Simulation summary

α-caesium chloride (Pm-3m, no. 221) | r2SCAN+rVV10 | depth of the hole polaron level 2.67 eV | self-trapping energy for holes 0.84 eV
monoclinic LiCo5O6 (C2/m, no. 12) | r2SCAN+U | ρ_calc 5.86 g/cc
monoclinic CaFe2Ge2 (C2/m, no. 12) | DFT (r2SCAN) | cell volume per atom 17 Å³/atom
tetragonal WTiC2 (P-4m2, no. 115), on the lattice of WSiC2 | DFT (r2SCAN) | DOS near E_F (about ±0.2 eV) 0.374 states/eV per atom | mean carrier speed at the Fermi energy 5.593 10⁵ m/s | direction-averaged ω_p 5.319 eV | free-carrier plasma energy in the ab plane 5.875 eV | ω_p ∥ c 3.980 eV | ρ_0λ averaged over transport directions 10.41 10⁻¹⁶ Ω m²
tetragonal Hg2CoSe3 (P-4m2, no. 115) | DFT (r2SCAN) | ΔH_f -0.2 eV per atom
B4 zinc(II) oxide, at 6 GPa | HSE06@PBE | calculated smallest direct gap 2.676 eV [observed: ZnO (P63mc) at ambient pressure: band gap 3.4 eV (298 K)]
tetragonal ordered Cs0.25Rb0.75Cl (P4/mmm, no. 123) | r2SCAN+rVV10 | ρ_calc 3.61 g/cc | signed distance to the hull of all other phases (positive above) 4 meV/atom | cohesive energy E_c 3.36 eV per atom
tetragonal LiOsMoO6 (P4_2nm, no. 102) | DFT (r2SCAN) | calculated band gap E_g 0.5 eV
hexagonal SrMg2N2 (P6_3/mmc, no. 194) | r2SCAN+rVV10 | magnetic moment per atom 0.0 Bohr magnetons per atom
delafossite CuGaO2 (R-3m), at 10 GPa | DFT (PBEsol) | lowest zone-centre optic mode frequency (negative when imaginary) 126.8 1/cm | phonon thermal conductivity perpendicular to the c-axis at room temperature 31.88 W/(m K)
trigonal lutetium monohydride (LuH) (P-3m1, no. 164) | DFT (r2SCAN) | ρ_calc 9.50 g/cc | signed distance to the hull of all other phases (positive above) 51 meV/atom | cohesive energy E_c 3.85 eV per atom | density of states at the Fermi level 0.23 per eV per atom
B1 lanthanum monoantimonide | MS2 | DOS near E_F (about ±0.2 eV) 0.136 states/eV per atom
ScPt4Cd (F-43m) | DFT (r2SCAN) | ρ_calc 14.93 g/cc | signed distance to the hull of all other phases (positive above) 142 meV/atom | cohesive energy E_c 5.37 eV per atom | density of states at the Fermi level 0.35 per eV per atom
rhombohedral SrPoF6 (R-3, no. 148) | DFT (PBEsol) | ρ_calc 6.14 g/cc
tetragonal Li2BaSnS4 (I-42m, no. 121) | DFT (PBE) | magnetic moment per atom 0.0 Bohr magnetons per atom
rhombohedral TaVC2 (R-3m, no. 166) | DFT (r2SCAN) | maximum local moment m_max 0.58 Bohr magnetons | saturation magnetization 0.00 T | absolute DOS spin polarization at E_F 0.0 % | ferromagnetic stabilization energy relative to the lowest competing magnetic order -10 meV per magnetic atom
2H-WSSe, two-dimensional (2D) nanosheet, 2 layers | MACE-MPA-0+D3(BJ) (machine-learned potential) | energy of cleavage 0.5 J/m²
cubic dilithium tetrachlorozincate (Li2ZnCl4) (Fd-3m, no. 227) | DFT (r2SCAN) | cell volume per atom 20 Å³/atom [observed: volume 19.77 Å³/atom (diffraction)]
rhombohedral TbBiTe3 (R3m, no. 160) | hybrid DFT (HSE06) (remark: 4f levels left out) | calculated band gap E_g 1.4 eV
tetragonal HfZrTiN3 (I4mm, no. 107) | SevenNet-0 (machine-learned potential) | lowest zone-centre optic mode frequency (negative when imaginary) 102.1 1/cm
WTaNb2C4 (P4/mmm) | DFT (PBEsol) | lowest zone-centre optic mode frequency (negative when imaginary) 123.4 1/cm
(100) tetragonal ordered Zr0.5Ti0.5O2 surface (I-4m2, no. 119), 7.8 Å film | HSEsol | calculated band gap E_g 4.4 eV [observed: bulk Zr0.5Ti0.5O2 (alloy, Pbcn): band gap 3.65 eV (diffuse reflectance at room temperature)]
tetragonal Na2SnSiO5 (P4/nmm, no. 129) | DFT (r2SCAN) | ρ_calc 4.09 g/cc | signed distance to the hull of all other phases (positive above) 38 meV/atom | cohesive energy E_c 4.99 eV per atom
tetragonal Cs2PbCrCl6 (I4/m, no. 87) | r2SCAN+rVV10 | ΔH_f -1.8 eV per atom